First-principles data

According to r2SCAN, SrCd(SeO3)2 (P21/c) has a theoretical least direct gap of 4.78 eV.
According to HSE06, bismuth cadmium fluoride (Bi₂CdF₁₂) (P1̄) has a theoretical least direct gap of 4.53 eV, a theoretical band gap with spin-orbit coupling of 4.52 eV and a theoretical least direct gap with spin-orbit coupling of 4.55 eV.
In the lab, NaNbO3 (Pbcm) shows a smallest direct gap of 4.45 eV (295 K, spectroscopic ellipsometry) and a band gap of 3.48 eV. According to HSE06, P-phase NaNbO₃ has a theoretical least direct gap of 3.87 eV and a theoretical band gap with spin-orbit coupling of 3.85 eV.
According to r2SCAN+rVV10, lead mercury bromide (PbHgBr₂) (R3̄m) has a theoretical least direct gap of 2.28 eV and a theoretical band gap with spin-orbit coupling of 1.48 eV.
At the HSE06 level, Ba2Sn3Sb6 (Pnma) shows a theoretical least direct gap of 0.35 eV.
According to HSE06, rubidium gallium fluoride (Rb₃GaF₆) (P1̄) has a theoretical least direct gap of 8.31 eV and a theoretical band gap with spin-orbit coupling of 8.17 eV.
According to HSE06, barium zinc iron oxide (BaZnFe₆O₁₁) (R3̄m) has a theoretical least direct gap of 3.08 eV.
At the r2SCAN+rVV10 level, rubidium lithium gallium antimonide (Rb₂LiGaSb₂) (Ibam) shows a theoretical least direct gap of 0.82 eV and a theoretical band gap with spin-orbit coupling of 0.66 eV.
According to HSE06, MgBrCl (C2/m) has a theoretical least direct gap of 6.05 eV, a theoretical band gap with spin-orbit coupling of 5.88 eV and a theoretical least direct gap with spin-orbit coupling of 5.88 eV.
According to HSE06, Hg3Ti5Br10 (P3m1) has a theoretical least direct gap of 0.95 eV and a theoretical band gap with spin-orbit coupling of 0.00 eV.
At the HSE06 level, Ca₃Fe₂Zr₂SiO₁₂ (I4₁/acd) shows a theoretical least direct gap of 4.35 eV.
At the HSE06 level, Tl₂Cd(CO₃)₂ (R3̄m) shows a theoretical least direct gap of 4.81 eV, a theoretical band gap with spin-orbit coupling of 4.42 eV and a theoretical least direct gap with spin-orbit coupling of 4.67 eV.